Simulation summary

Calculations on Pt2Ge on ZnO(0001) with r²SCAN with HSE06 band edges (remark: this method failed its lab check) yield an electron injection barrier of 0.53 eV and a hole injection barrier of 1.97 eV.
With PBEsol, we obtain for V2Ta2CN (space group #6) a lowest zone-center optical phonon frequency (negative if imaginary) of 147.8 cm⁻¹, an EPC constant λ of 0.353 and an electron MFP at 300 K of 6.243 nm.
With r²SCAN with HSE06 band edges, we obtain for Nb substituting for Zr (Nb_Zr) in Zr2ON2 (space group #1) (1a site at (0.0, 0.49, 0.51)) (remark: further charges may be stable) a number of unpaired electrons per defect of charge +1 of 0.00 and a number of unpaired electrons per defect of charge 0 of 1.
Calculations on largely disordered Ti3Ni on amorphous Al2O3 with 7 O/nm² between them with r²SCAN (remark: a learned potential made the glass) yield a vacuum work function of the separated metal slab of 3.546 eV.
With r²SCAN+rVV10, we obtain for C3H20Cl2N2O5Pt (space group P-1) a hull distance of 150 meV per atom, a cohesive energy (E_coh) of 3.71 eV atom⁻¹, a volumetric mass density of 2.37 g/cm³ and a formation energy E_f calculated with spin–orbit coupling (SOC) of -0.613 eV atom⁻¹.
With r²SCAN+rVV10, with independent particles, we obtain for Pd7Au5 (space group C2/m) a film extinction coefficient at 365 nm of 2.59 and an index of refraction of the film at 365 nm of 1.74.
With r²SCAN+rVV10, we obtain for the (121) surface plane of C4H14MnN8O6 (space group #2) (outermost layer O, subsurface H, from the bulk band edges) a surface IP of 5.3 eV.
Calculations on ordered In0.75Ga0.25Se0.25S0.75 (space group #11) with r²SCAN+rVV10 yield a net spin moment of 0.0 μ_B/atom.
Calculations on WMg2O5 (space group #63) (calculated at 300 K) with r²SCAN yield a C_V of 2.55 MJ/(m³ K) and a third-order force as a percentage of the second-order force for classical thermal displacements of 15.
Calculations on In2Cu2Pt4B (space group #139) with r²SCAN yield an average QTAIM atomic volume of Pt of 18.7 Å3, an average QTAIM atomic volume of Cu of 11.6 Å3, an average QTAIM atomic volume of In of 14.6 Å3 and an average QTAIM atomic volume of B of 5.9 Å3.
Calculations on Rb2PoSe4 (space group #12) with r²SCAN+rVV10 yield a high-frequency edge of the phonon DOS of 255 cm⁻¹, a phonon band centre of 101 cm⁻¹, a Debye temperature θ_D from the average phonon frequency of 194 K, a largest frequency gap in the phonon band structure of 93 cm⁻¹, a phonon zero-point energy E_ZP of 18.8 meV per atom and a heat capacity per unit mass at constant volume and 298 K of 0.245 J/g·K.
Calculations on NbAlO4 (space group #13) with r²SCAN yield a calculated smallest direct band-gap energy E_g,dir of 3.84 eV.
Calculations on WSn3Pb4O13 (space group #160) with r²SCAN yield an avg. Bader charge (Pb) of 1.40 e, an avg. Bader charge (Sn) of 2.60 e, an avg. Bader charge (W) of 3.17 e and an avg. Bader charge (O) of -1.27 e.
Calculations on PtSnTiS6 (space group #146) (biaxially strained by +1.2% in the (0001) plane) with LDA (remark: doubtful: the cells may differ in a second way, such as a distortion that only some of them made, so their differences needn't come from the stated change) yield a strain energy per atom of 2.499 meV per atom.
Calculations on ZnGeP2 (space group #115) with r²SCAN yield an electron Fröhlich parameter α_e of 0.085, an electron polaron binding energy of 3.9 meV, an electron polaron effective mass of 0.18 m0, a hole polaron coupling constant (Froehlich alpha) of 0.118, an E_b (hole polaron) of 5.4 meV and an effective mass of the hole polaron of 0.33 m0.
Calculations on the (11-20) surface plane of ordered Mg0.2Hg0.4Zn0.4Te (space group #160) (8.9-Å-thick slab) with HISS (remark: doubtful: it includes the strain energy of another functional's geometry) yield a surface energy per unit area of 0.2 J/m^2.
With r²SCAN, we obtain for Al4AuNi (space group #123) a ΔE_f of -0.5 eV atom⁻¹.
With r²SCAN, we obtain for Ca6Sb2ON (space group #225) a density of states at the Fermi level of 0.22 per eV per atom.
With TM, we obtain for NiPt (space group #166) a calculated E_gap of 0.0 eV. Experiment gives Pt0.5Ni0.5 (alloy, disordered fcc, Fm-3m) a band gap of 0 eV (a metal, no gap).
Calculations on NbO2F (space group #19) with r²SCAN yield a main component V_zz of the EFG tensor at Nb of -7.05 ×10²¹ V/m², an EFG asymmetry parameter η at the Nb site of 0.09, a Nb quadrupolar coupling constant C_Q (absolute value) of 54.6 MHz, a highest-frequency Nb NQR line of 9.09 MHz, a main component V_zz of the EFG tensor at F of 8.62 ×10²¹ V/m² and an EFG asymmetry parameter η at the F site of 0.41.
With r²SCAN with HSE06 band edges, we obtain for Be vacancy in wurtzite BeSe (space group P63mc) (remark: further charges may be stable) a trap level E_t − E_v (-1/-2) of 1.45 eV and a trap depth E_c − E_t (-1/-2) of 2.67 eV.
Calculations on the (10-11) surface of SrTiO3 (space group R-3c) (ending in half a plane of SrO over O, from the bulk band edges) with HSE06 yield a CBM depth below vacuum of 3.5 eV. When SrTiO3 (perovskite, Pm-3m) is measured, the surface electron affinity is 4.1 eV (single crystal).
With r²SCAN, we obtain for Nb3LaBa3O12 (space group #160) an electron effective mass of 2.10 m0.
Calculations on In2Ru3W (space group #123) with HSE06 yield a bulk modulus B_0 of 210 GPa.